- calcium indate (No. 63), on the lattice of CaSc2O4: G0W0+BSE refractive index at 589 nm with excitons 2.072
- aluminum nitride (No. 216), +3% biaxial strain in the (001) plane, other dimensions held: HSE06+BSE refractive index at 589 nm with excitons 2.326; vs measured: unstrained AlN (P63mc): refractive index 2.19 (at 589 nm)
- strontium indate (No. 11): HSE06+BSE refractive index at 589 nm with excitons 2.077
- sinoite (disilicon dinitride oxide), -0.8% biaxial strain in the (100) plane: G0W0+BSE refractive index at 589 nm with excitons 1.853; vs measured: unstrained Si2N2O (Cmc21): refractive index 1.74 (at 589 nm, least principal value)